monoclinic Hf4MnCuP2 [Pm] | r2SCAN meta-GGA | net magnetic moment: 0.30 μB/atom
cubic Mn5Ni8Sn3 [Pm-3m] | r2SCAN meta-GGA | net magnetic moment: 1.44 μB/atom
InIrS3 [R-3] | r²SCAN+rVV10 | net magnetic moment: 0.00 μB/atom
tetragonal Ti2WMn3 [P4/mmm] | r2SCAN meta-GGA | net magnetic moment: 0.13 μB/atom
rhombohedral MgRuF6 [R-3] | r2SCAN meta-GGA | net magnetic moment: 0.00 μB/atom
CaCe(PO4)2 [I-4m2] | r²SCAN+rVV10 | net magnetic moment: 0.00 μB/atom
orthorhombic Li2FeTiO4 [Imma] | r²SCAN+U | net magnetic moment: 0.00 μB/atom
triclinic NaCu2HfCl8 [P-1] | r²SCAN+rVV10 | net magnetic moment: 0.00 μB/atom
Heusler Co2FeSn [Fm-3m] | v2-sregTM | net magnetic moment: 1.48 μB/atom; vs experiment: Co2FeSn (Fm-3m): saturation moment per atom = 1.295 μB (film, 5 K, magnetometry)
CoRuNi2 [Pmm2], P4mm order | BEEF-vdW | net magnetic moment: 0.50 μB/atom
orthorhombic LuCoC2 [Amm2] | vdW-DF2 | net magnetic moment: 0.00 μB/atom
cubic Nb6NiAl [Pm-3] | r2SCAN meta-GGA | net magnetic moment: 0.22 μB/atom
tetragonal MnFeSi2 [P4/mmm] | r2SCAN meta-GGA | net magnetic moment: 0.17 μB/atom
tetragonal AgCuIn2Te4 [I-42m] | r²SCAN+rVV10 | net magnetic moment: 0.00 μB/atom
tetragonal Ca2La2CuTi3O12 [P4/mmm] | r2SCAN meta-GGA | net magnetic moment: 0.00 μB/atom
orthorhombic K2GeAs2 [Ibam] | HSE06 hybrid DFT | net magnetic moment: 0.00 μB/atom
rhombohedral CoPd [R-3m], at 10 GPa | GGA-PBEsol | net magnetic moment: 1.04 μB/atom; vs experiment: CoPd (phase not stated) at ambient pressure: saturation moment per atom = 1.16 μB
V6Ge2P [P-62m] | r2SCAN meta-GGA | net magnetic moment: 0.15 μB/atom
trigonal BeNiHfS4 [P3m1] | r²SCAN+rVV10 | net magnetic moment: 0.02 μB/atom
orthorhombic La5Sn2Bi2 [Cmce] | GGA-PBEsol | net magnetic moment: 0.00 μB/atom
orthorhombic Hf2Ir5Mn [Amm2] | rSCAN | net magnetic moment: 0.46 μB/atom
trigonal CeCdN2 [P3m1] | HSE06 hybrid DFT | net magnetic moment: 0.00 μB/atom
tetragonal Sc5Hf2Ta3Os10 [I4/mmm] | GGA-PBEsol | net magnetic moment: 0.00 μB/atom
tetragonal NaTa4Sb2 [I4/mmm] | r²SCAN+rVV10 | net magnetic moment: 0.00 μB/atom